Within PBEsol+SOC, MgAl3 (Pm-3m) is found to have a volume of 17.4 Å³ per atom.
Ba5YC6 (C2/m) was studied in r²SCAN, where its volume equals 23.7 Å³ per atom.
HfSi4C5 (R3m, No. 160) was studied in GFN1-xTB (tight binding), where its volume equals 12.3 Å³ per atom.
Within HSEsol, NbCrW4CN5 (Pm, No. 6) is found to have a volume of 9.9 Å³ per atom.
Within r²SCAN, PbPtTe (P2_13, No. 198) is found to have a volume of 24.8 Å³ per atom.
ZrCoAs (F-43m) (-2.4% biaxial strain in the (001) plane) was studied in GGA-PBEsol, where its volume equals 15.5 Å³ per atom.
Experimentally, C26H10F2N4S2 (P-1) at ambient pressure has a volume of 11.63 Å³/atom (298 K, diffraction). Within r²SCAN+D3(BJ), C26H10F2N4S2 (P-1, No. 2) (at 4 GPa) (remark: doubtful: the cell isn't fully relaxed) is found to have a volume of 9.4 Å³ per atom.
Sr3InO (Pm-3m, No. 221) was studied in rev-vdW-DF2, where its volume equals 28.0 Å³ per atom.
double perovskite Sr2FeSbO6 (P2_1/c, No. 14) was studied in r²SCAN+U, where its volume equals 12.5 Å³ per atom.
Within r²SCAN+rVV10, Ag2MgSiSe4 (I-42m) is found to have a volume of 24.8 Å³ per atom.
orthorhombic TeF6 was studied in r²SCAN+rVV10, where its volume equals 13.7 Å³ per atom.
Within SOGGA, AgHg2Ga (R3m, No. 160) is found to have a volume of 19.3 Å³ per atom.